ordered Na₀.₅Li₀.₅CuO₂ [P1̄] was studied in HSE06 hybrid DFT, where its calculated least direct gap equals 2.82 eV.
Within PBEsol+DMFT at 600 K with J = 0.7 eV and a fixed double counting, paramagnetic, CrFeNi₂ intermetallic [P4/mmm] (j: 0.7, double counting: fixed, kelvin: 600) is found to have a paramagnet's gap by DMFT of 0.0 eV, a mass enhancement by DMFT of 2.8, an electronic heat capacity coefficient γ by DMFT, per formula unit of 52.4 mJ/(mol K²), a paramagnet's largest lasting local moment along one axis by DMFT of 1.9 μB and a largest instantaneous local moment along one axis by DMFT of 2.76 μB.
Ni₂MnIn intermetallic [I4/mmm] was studied in r2SCAN meta-GGA, where its bulk modulus equals 141 GPa.
the zirconium nickel silicide Zr₄NiSi [P4/mcc] was studied in r2SCAN meta-GGA, where its largest atomic moment equals 0.08 μB, its magnetisation equals 0.07 T and its size of the spin polarisation at Fermi level equals 2 %.
TbMgZn intermetallic [P6̄2m] was studied in DFT (PBE), where its bulk modulus equals 54 GPa.
Within r2SCAN meta-GGA, Na3SbS3 [R3m] is found to have a formation energy of -1.01 eV/atom.
Within r2SCAN+U+rVV10, VWCl6 [P-31m] is found to have a volume of 24.6 Å³/atom.
Within DFT (PBE), the dirubidium oxide(112̄0) surface [R3̄m] (10.7 Å thick film) is found to have a mean distance to the nearest neighbour of 2.633 Å, a distance between the film's outermost nuclei of 8.671 Å and a shortest distance between two atoms of 2.523 Å.
Within r2SCAN meta-GGA, PaGeSb [P4/nmm] is found to have a volume of 24.4 Å³/atom.
Within r2SCAN meta-GGA, the zirconium iridium carbide Zr₅Ir₃C [P6₃/mcm] is found to have a volume of 17.4 Å³/atom.
wurtzite-derived Mg₂SbN₃ [Cmc2₁] was studied in HSE06 hybrid DFT, where its calculated least direct gap equals 2.77 eV, its density equals 4.38 g/cm³ and its energy above competing phases equals 43 meV/atom.
the thorium aluminum carbide ThAl₂C₂ [P3̄m1] was studied in vdW-DF3-opt2, where its calculated band gap equals 0.00 eV.
the gallium aluminum nitride Ga₂AlN₃ [P3m1] (+1% (0001) biaxial strain) was studied in GLLB-SC, where its calculated band gap equals 3.74 eV. In experiments on Ga2AlN3 (alloy, P63mc), the band gap is 4.09 eV (film, photoluminescence peak).
Within r2SCAN meta-GGA, antifluorite disodium selenide is found to have a volume of 26.0 Å³/atom. As measured, Na2Se (Fm-3m) has a volume of 26.31 Å³/atom (diffraction).
Within DFT (PBE), the (010) facet of lead titanium tin oxide Pb₂TiSnO₆ [Amm2] (4.0 Å thick film) is found to have a surface ionization energy of 5.15 eV.
Within r2SCAN meta-GGA, NiCr2Se2S2 [C2/m] is found to have a mean electron effective mass of 1.69 m_e.
Within r2SCAN meta-GGA, the (110) facet of RuTi intermetallic [Pm3̄m] (12.8 Å thick film) (remark: doubtful: it includes the strain energy of another functional's geometry) is found to have a surface energy of 2.76 J/m2.
the scandium germanide Sc₄Ge₃ [I4̄3d] was studied in r2SCAN meta-GGA, where its volume equals 20.1 Å³/atom.
Within rev-vdW-DF2, ScSI [Pmmn] is found to have a net magnetic moment of 0.00 μB/atom.
MgZn3 [P63/mmc] was studied in LAK (remark: doubtful: it includes the strain energy of another functional's geometry), where its energy of mixing from Zn and Mg in the P63/mmc structure equals -48.18 meV/atom.
the thallium magnesium thorium sulfide Tl₂MgThS₄ [C2/c] was studied in r2SCAN+rVV10, where its density equals 6.44 g/cm³, its energy above competing phases equals 56 meV/atom and its cohesive energy equals 4.57 eV/atom.
the rubidium sodium scandium antimonide Rb₂NaScSb₂ [P4̄m2] was studied in HSE06 hybrid DFT, where its calculated least direct gap equals 2.06 eV.
Ca2CuFeO3Se [P4/nmm] was studied in r2SCAN meta-GGA, where its largest atomic moment equals 3.60 μB, its magnetisation equals 0.00 T and its lead of parallel spins over the best other order equals -268 meV per magnetic atom. Measurements on Ca2CuFeO3Se (P-42m) find an ordered moment of 4.02 μB (for Fe, 8 K, neutron powder diffraction).
the calcium osmium boride Ca₂Os₉B₆ [P6/mmm] was studied in DFT (PBE), where its net magnetic moment equals 0.00 μB/atom.
Within r2SCAN meta-GGA, the yttrium cobalt nitride YCoN₂ [I4̄2d] is found to have a formation energy of -0.66 eV/atom.
Within DFT (PBEsol), cooperite (platinum monosulfide) (-1.5% strain applied along the [001] axis) is found to have a calculated band gap of 0.62 eV. In the lab, PtS (tetragonal, B17, P42/mmc) shows a band gap of 0.64 eV (polycrystal, thermal gap, p-type).
Within r2SCAN meta-GGA, BaSbO3 [R-3] is found to have an electronic permittivity of 5.99.
A sheet of ordered GaTe₀.₅Se₀.₅ [P3̄m1] (2 ML) was studied in PET-OMat-S+D3(BJ) (machine-learned potential), where its cleavage energy equals 0.27 J/m2.
Within DFT (PBEsol), Sr2Ca [P-3m1] is found to have a density of 2.49 g/cm³ and a states at Fermi level of 1.45 per eV per atom.
europium(II) carbodiimide [R3̄m] was studied in DFT (PBE), where its density equals 4.75 g/cm³, its energy above competing phases equals -195 meV/atom, its cohesive energy equals 5.88 eV/atom and its states at Fermi level equals 0.05 per eV per atom.
the magnesium mercury antimonide Mg₅Hg₄Sb [P4/mmm] was studied in DFT (PBEsol), where its net magnetic moment equals 0.00 μB/atom.
Within LDA+SOC, antifluorite dilithium selenide [Fm3̄m] (+1.5% (001) biaxial strain, out-of-plane dimension fixed) is found to have a mean electron effective mass of 0.38 m_e.